First-principles data

r2SCAN+D3(BJ) run on hcp Al (P63/mmc, #194), -0.8% strain applied along the [0001] axis (remark: doubtful: the k-mesh, or the interpolation on it, may be too coarse) finished: V/N = 15.5 Å^3/atom; vs experiment: unstrained Al (Fm-3m): volume 16.60 Å³/atom (diffraction)
r²SCAN run on Co8 Mn3 Si5 (Pm-3m, #221) finished: V/N = 10.8 Å^3/atom
r²SCAN run on La3RuPt2Sn3 (P-62m) finished: V/N = 23.6 Å^3/atom
HSE run on Ge1 Mg4 S2 Se3 (Cm, #8) finished: V/N = 19.8 Å^3/atom
GGA-PBEsol run on Rb3TeH (Pm-3m) finished: V/N = 34.0 Å^3/atom
r²SCAN run on κ-Hf9W4S finished: V/N = 19.9 Å^3/atom
r²SCAN run on B1 La1 Se3 (Pna21, #33) finished: V/N = 24.3 Å^3/atom
r²SCAN run on F5 Li1 Pd1 (C2/c, #15) finished: V/N = 12.0 Å^3/atom